## CaCu3Ge4O12 (space group Im-3), transition: Curie
HSE06 fit to orders, Monte Carlo results
Curie temperature from HSE06 energy mapping: 5 K
observed: Curie temperature 11.9 K (give or take 0.6, by Kouvel–Fisher analysis of magnetisation, on a polycrystal)